Computed values

Calculations on SnSb2Te4 (space group R-3m) with PBE yield a V/N of 33.9 Å^3/atom. Experiment gives SnSb2Te4 (R-3m) a volume of 31.94 Å³/atom (diffraction).
Calculations on GeNiPt (space group Pnma) with r2SCAN yield a V/N of 13.6 Å^3/atom.
With PET-OMAD-S (machine-learned potential), we obtain for rock-salt FLi (under uniaxial strain of +1.5% in the [001] direction) a V/N of 8.1 Å^3/atom. Experimentally, unstrained FLi (Fm-3m) has a volume of 8.17 Å³/atom (diffraction).
Calculations on Li18Cu5Cl15 (space group Amm2) with optB86b-vdW yield a V/N of 16.1 Å^3/atom.
With r2SCAN+U, we obtain for FeLuO3 (space group R3c) a V/N of 11.6 Å^3/atom. Measurements on FeLuO3 (Pnma) find a volume of 10.94 Å³/atom (diffraction).
With r2SCAN+rVV10, we obtain for SrCaCu2 (space group P-6m2) a V/N of 28.3 Å^3/atom.
With r2SCAN, we obtain for CsO3RbSe (space group P-3m1) a V/N of 22.7 Å^3/atom.
Calculations on epsilon-TiH2 (space group I4/mmm) (at 9 GPa) with LDA yield a V/N of 6.5 Å^3/atom. Experiment gives TiH2 (I4/mmm) at ambient pressure a volume of 7.25 Å³/atom (diffraction).
Calculations on rock-salt AsIn (space group Fm-3m) with r2SCAN yield a V/N of 23.0 Å^3/atom. Measurements on AsIn (F-43m) find a volume of 27.79 Å³/atom (diffraction).
With r2SCAN, we obtain for BaO5Ti2 (space group Cmm2) a V/N of 12.4 Å^3/atom. In experiments on BaO5Ti2 (C2), the volume is 12.70 Å³/atom (293 K, diffraction).
Calculations on Au (space group Fm-3m) (under biaxial strain of +1% in the (001) plane) with PW91 yield a V/N of 18.1 Å^3/atom. When unstrained Au (Fm-3m) is measured, the volume is 16.96 Å³/atom (diffraction).
Calculations on I7TaTeTi (space group P2) with r2SCAN+D4 yield a V/N of 37.3 Å^3/atom.